Experimental results

Cs2TiF6 (P-3m1, 9 atoms per cell, 295 K, X-ray diffraction) | experimental | cell volume 167.3 Å³
Nb3Ir (A15, Pm-3n, 8 atoms per cell) | experimental | cell volume 135.3 Å³
Cs4ThMo4O16 (P2/c, Z = 2, 293 K, diffraction) | experimental | cell volume 962.7 Å³
NiMn (β, cubic, Pm-3m, 2 atoms per cell, powder, precipitate isolated from aged Fe-Ni-Mn martensite, X-ray diffraction) | experimental | cell volume 26.2 Å³
SmScSi (I4/mmm, Z = 4, diffraction) | experimental | cell volume 281.7 Å³
Mo2Ga2C (P63/mmc, 10 atoms per cell) | experimental | cell volume 144.1 Å³
Ca5P3ClO12 (P63/m, Z = 2, diffraction) | experimental | cell volume 537.6 Å³
UNi2 (P63/mmc, Z = 4, single crystal, single-crystal diffraction) | experimental | cell volume 176.5 Å³
CdCu2B2O6 (P21/c, 44 atoms per cell, diffraction) | experimental | cell volume 474.7 Å³
NaGdO2 (α-LiFeO2 type, I41/amd, 16 atoms per cell) | experimental | cell volume 228.7 Å³
CePt3 (ordered Cu3Au type, Pm-3m, Z = 1) | experimental | cell volume 72.1 Å³
Hf3Sb (Fe3P type, I-4, Z = 8, X-ray powder diffraction) | experimental | cell volume 705.8 Å³
V5Ge3 (P63/mcm, 16 atoms per cell, diffraction) | experimental | cell volume 227.6 Å³
HfO2 (Pbca, Z = 8, diffraction) | experimental | cell volume 265 Å³
CaTa4O11 (P6322, 32 atoms per cell, powder, Guinier X-ray diffraction) | experimental | cell volume 410 Å³
MnTlAs3S6 (P31c, Z = 2, 294 K, diffraction) | experimental | cell volume 519.5 Å³
LiH9C5O2 (P21/c, 68 atoms per cell, 298 K, diffraction) | experimental | cell volume 626.1 Å³
Lu2SnC (P63/mmc, Z = 2) | experimental | cell volume 162.1 Å³
Zn4B6SO12 (I-43m, 46 atoms per cell, 160 K, diffraction) | experimental | cell volume 445.1 Å³
Eu4I6O (P63mc, Z = 2, 293 K, diffraction) | experimental | cell volume 749.6 Å³
H6C5O2F6 (P1, 38 atoms per cell, 283 K, diffraction) | experimental | cell volume 377.4 Å³
Li9S3N (Pm-3m, Z = 1, powder X-ray diffraction) | experimental | cell volume 168.7 Å³
Y2NCl3 (C2/m, Z = 4, diffraction) | experimental | cell volume 524.7 Å³
CoCO3 (calcite type (cobalticalcite), R-3c, hexagonal axes, Z = 6, 299 K, X-ray diffraction) | experimental | cell volume 281.1 Å³
K2ReCl6 (Fm-3m, Z = 4, diffraction) | experimental | cell volume 958.9 Å³
Cd2AsO4F (C2/c, 64 atoms per cell, diffraction) | experimental | cell volume 896.5 Å³
AlF3 (R-3c, hexagonal axes, Z = 6, diffraction) | experimental | cell volume 262 Å³
Dy3FeGaS7 (P63, Z = 2, powder XRD) | experimental | cell volume 487.1 Å³
CuTe2PbO7 (Pbcm, 44 atoms per cell, 296 K, diffraction) | experimental | cell volume 592.8 Å³
ZrS2 (trigonal layered 1T, P-3m1, Z = 1, literature experiment) | experimental | cell volume 67.64 Å³
TiCo2 (C36, MgNi2 type, P63/mmc, 24 atoms per cell) | experimental | cell volume 296.5 Å³
KFe4Sb12 (filled skutterudite, Im-3, Z = 2) | experimental | cell volume 778.5 Å³